Calculated properties

PBEsol+DMFT gives NbIr (space group P4/mmm) an electronic specific heat coefficient Cel/T of 3.970 mJ/(mol K²). As measured, FeS (P4/nmm) has a Sommerfeld coefficient of 3.8 mJ/(mol K²) (from 0.4 to 15 K, from the heat capacity, on crystals). PBEsol+DMFT predicts that FeS (space group P-6m2) (at 3 GPa) (remark: not the ground state) has an electronic specific heat coefficient Cel/T of 36.18 mJ/(mol K²). PBEsol+DMFT gives Ti2NiZn5 (space group I4/mmm, No. 139) an electronic specific heat coefficient Cel/T of 19.464 mJ/(mol K²). PBEsol+DMFT predicts that Hf2VB6 (space group P6/mmm) has an electronic specific heat coefficient Cel/T of 11.907 mJ/(mol K²). PBEsol+DMFT gives HfPdSb (space group P-62m, No. 189) an electronic specific heat coefficient Cel/T of 6.537 mJ/(mol K²). PBEsol+DMFT predicts that Mg4RhNi (space group I422) has an electronic specific heat coefficient Cel/T of 6.720 mJ/(mol K²). PBEsol+DMFT gives Al3Rh2 (space group P-3m1) an electronic specific heat coefficient Cel/T of 7.180 mJ/(mol K²). Measurements on NiSi (Pnma) find a Sommerfeld coefficient of 1.73 mJ/(mol K²). PBEsol+DMFT gives nickel monosilicide (NiSi) (space group P4/nmm, No. 129) an electronic specific heat coefficient Cel/T of 1.432 mJ/(mol K²). PBEsol+DMFT gives LaRuCo2 (space group C2/m) an electronic specific heat coefficient Cel/T of 16.724 mJ/(mol K²). PBEsol+DMFT predicts that HfZrCo2Zn (space group Imm2, No. 44) has an electronic specific heat coefficient Cel/T of 11.570 mJ/(mol K²). PBEsol+DMFT predicts that Ru2Ir3Ag3 (space group Pmm2, No. 25) (constrained to the Ru2Co3Ag3 lattice) has an electronic specific heat coefficient Cel/T of 29.648 mJ/(mol K²). PBEsol+DMFT gives Ti5W3C2N2 (space group C2) an electronic specific heat coefficient Cel/T of 19.44 mJ/(mol K²).